Crystal, Space group, Case, Functional, Remark, Result, measured
AgGaTe2, I-42d, -, HSE06, -, calculated bandgap 1.19 eV, band gap = 1.36 eV
scheelite-type BiF₄Li, -, conduction-band electrons, HSE06 + spin-orbit coupling, -, "Seebeck coefficient (1e+18 cm⁻³ doping, 900 K) -829 uV/K; Seebeck coefficient (1e+19 cm⁻³ doping, 900 K) -631 uV/K; Seebeck coefficient (1e+20 cm⁻³ doping, 900 K) -432 uV/K; Seebeck coefficient (1e+21 cm⁻³ doping, 900 K) -231 uV/K", -
CaAg(111) [Cmcm]/Al₄C₃(0001) [R3̄m] junction, -, -, r2SCAN+rVV10, this method failed a lab check: work of separation, work of interfacial separation 0.838 J m-2, -
orthorhombic Ge₃Rh₅, "Pbam, #55", -, SevenNet-0 (machine-learned potential), -, volume per atom 14.5 A^3/atom, -
monoclinic Ba₂Se₅Te, "Cm, #8", -, HSE06 + spin-orbit coupling, -, thermopower of the undoped material at 600 K assuming DOS-proportional scattering -573 uV/K; thermopower of the undoped material at 900 K assuming DOS-proportional scattering -426 uV/K, -
monoclinic AlAu₃Cu, "C2/m, #12", -, r2SCAN, -, unscreened free-electron (Drude) plasma energy 7.07 eV; minimum unscreened plasma energy over polarizations 6.59 eV; Q_LSP (−ε′/ε″) at 633 nm 1.4; fraction of incident sunlight absorbed by an opaque specimen 24 %; light transmittance τv of a 10 nm layer 38 %; width of the hyperbolic frequency range 0.00 eV, -
amorphous ZrSiO₄, -, "point defect Ta_{Zr}, site average", HSE06, this method failed its lab check; a learned potential made the glass, effective correlation energy U for charge state 0 0.54 eV, -
Au4SiSb, P-1, -, HSE06, -, calculated bandgap 0.00 eV, -